PX-phase lead(II) titanate(100) surface, terminated by Pb (out of PbO), with O, O, O (out of PbO) and PbTi beneath, from the bulk band edges; r²SCAN; surface electron affinity: 2.58 eV
KLi3TiO4 (P-1); r²SCAN; shear modulus: 41 GPa; Young's modulus: 101 GPa
K2PdPt2Te4 (Fmmm); HLE17; mean electron effective mass: 0.65 m_e
Sn17.9Ga14.6In4O63.6 glass; r2SCAN+rVV10 (remark: a learned potential made the glass); Cahill-Pohl minimum thermal conductivity at 300 K: 1.0 W/(m K); Cahill-Pohl minimum thermal conductivity at high temperature: 1.1 W/(m K); longitudinal speed of sound: 5.37 km/s; transverse speed of sound: 2.77 km/s
NbMoSnC (P-3m1); PBEsol+DMFT; largest lasting moment of a d shell in the paramagnet: 0.107 μB; largest instantaneous moment of a d shell: 1.755 μB; mass enhancement of the quasiparticles: 1.097
MoCu3S4 (P-43m); r²SCAN; net magnetic moment: 0.12 μB/atom
BaPtCl6 (C2/c), Cl vacancy, site 8f at 0.02 0.19 0.95; r2SCAN+rVV10 with HSE06 band edges; zero phonon line (electron capture at charge +1): 2.00 eV; relaxation energy (electron capture at charge +1): 0.73 eV; mean phonon energy (electron capture at charge +1): 28 meV; lower bound on the Huang Rhys factor (electron capture at charge +1): 26.3; classical barrier to nonradiative capture (electron capture at charge +1): 0.55 eV; emission peak if radiative (electron capture at charge +1): 1.27 eV
K4Y3SbSe8 (R-3m); r2SCAN+rVV10; volume: 28.6 Å³/atom
I-42d CuInTe2 (110)/F-43m SiC (110); r2SCAN+rVV10; work of separation: 1.53 J/m²; shortest distance across: 1.95 Å; interface dipole: -0.71 eV
Na3MnNp2Te6 (C2/m); r2SCAN+rVV10; states at the Fermi level: 0.23 per eV per atom
iron dichloride (FeCl2), atomically thin sheet; LDA; net magnetic moment: 1.33 μB/atom
Ni2Mn3O8 (C2/m); HSE06, on the structure from r2SCAN+U, of the electrons alone, at long wavelengths; birefringence: 0.382; refractive index: 2.486
La4Ga2Sn5 (P2/m); r²SCAN; electrons per atom (filled shells, La 5d): 2.2; band centre from the Fermi level (filled shells, La 5d): -1.89 eV; electrons per atom (filled shells, La 4f): 0.1; band centre from the Fermi level (filled shells, La 4f): -1.44 eV; electrons per atom (filled shells, Ga 4s): 1.1; band centre from the Fermi level (filled shells, Ga 4s): -6.72 eV
AuAgSn4 (Imma); r²SCAN; density: 8.507 g/cm³; mean distance to the nearest neighbour: 2.872 Å; lattice constant a: 8.997 Å; lattice constant b: 13.39 Å; lattice constant c: 10.10 Å
YbNiB4 (Pbam); r²SCAN; electrons per atom (filled shells, B 2p): 2.5; band centre from the Fermi level (filled shells, B 2p): -4.59 eV
BOYS (Sr3Y(BO3)3) (R-3), for T = 300 K; r²SCAN; lattice thermal conductivity: 1.1 W/(m K); isotopically pure lattice thermal conductivity: 1.1 W/(m K); lattice thermal conductivity in 100 nm grains: 1.0 W/(m K); lattice thermal diffusivity: 0.50 mm²/s; isochoric heat capacity: 2.20 MJ/(m³ K); heat capacity weighted anharmonic linewidth percent of frequency: 5.4; vs experimental value: thermal conductivity 1.4 W/(m K) (undoped host)
Cs3Tb2DyS6 (C2/m), dysprosium antisite on the terbium site (DyTb); r2SCAN+rVV10 with HSE06 band edges; unpaired electrons outside 4f shells (charge +1): 1; unpaired electrons outside 4f shells (charge 0): 0.00
CsTl3Cd2Ti2O8 (P-4); HSE; volume: 19.0 Å³/atom
P6_3/mmc Ti2AlC (0001)/I4/mmm Ba4Sb2O (001); r2SCAN+rVV10; shortest distance across: 2.65 Å; interface dipole: 2.47 eV
SrGeO2S (Cmcm); r²SCAN; shear modulus: 29.4 GPa; Young's modulus: 76.4 GPa; Poisson ratio: 0.30; density: 4.16 g/cm³; hydrostatic bulk modulus: 54.7 GPa; universal anisotropy index: 3.7
rock-salt yttrium(II) oxide; r²SCAN; bulk modulus: 155 GPa
SmDyBr3 (C2/m); r2SCAN+rVV10; electron mass (along b): 0.95 m_e; electron mass (along c): 1.6 m_e; electron mass (normal to the bc plane): 28 m_e
CrSn4 (Im-3m); GAM; lowest optical phonon at the zone centre (negative if imaginary): 20.39 cm⁻¹
Ga5Al2As5Sb2 (R3m), +4.5% strain along the [0001] axis, no transverse cell relaxation; GGA-PBEsol; energy relative to the unstrained cell: 18.22 meV/atom; uniaxial stress, positive in tension: 5.228 GPa
cubic Laves phase GdFe2(110) surface, terminated by half a layer of Fe, with GdFe beneath; r²SCAN; tensile surface stress averaged over directions: 1.0 N/m
C12H12Cl4N2O2Pu (P-1); r2SCAN+rVV10; volume: 12.2 Å³/atom; vs experimental value: volume 12.38 Å³/atom (100 K, diffraction)
zinc-blende manganese monotelluride, for T = 300 K; r2SCAN+rVV10; frequency below which heat is carried (50%): 28 cm-1; frequency below which heat is carried (90%): 52 cm-1
Li (Im-3m), +1.2% uniaxial strain along [001]; GGA-PBEsol; density of states within about 0.2 eV of the Fermi level: 0.481 states/eV per atom; mean Fermi velocity: 8.361 10⁵ m/s; Drude plasma energy (mean over directions): 6.722 eV; Drude plasma energy (in the basal plane): 6.728 eV; Drude plasma energy (along c): 6.711 eV; resistivity times mean free path, ρλ (mean over directions): 9.402 10⁻¹⁶ Ω m²; vs experimental value: unstrained Li (Im-3m): plasma energy 6.4 eV (Drude fit to optical data)
La2Pd3AgSn4 (P-4m2); r²SCAN (remark: metallic, and in good metals electrons carry most of the heat); bulk over shear modulus: 3.32; longitudinal sound speed: 3.97 km/s; transverse sound speed: 1.84 km/s; mean sound speed: 2.07 km/s; Debye temperature: 216 K; minimum lattice thermal conductivity: 0.52 W/(m K)
Rb3Hg4Bi2 (C2/m); GGA-PBEsol; excess of the states just below the Fermi level over those just above: -21.5 %; density of states on the side that has fewer: 0.10 per eV per atom
MgRh2B2 (Fddd); r²SCAN; nearest neighbours (Rh–B): 2.03 Å; nearest neighbours (Mg–B): 2.95 Å
Ba4Ca2SnGeTe8 (C2/m); r²SCAN; volume: 37.4 Å³/atom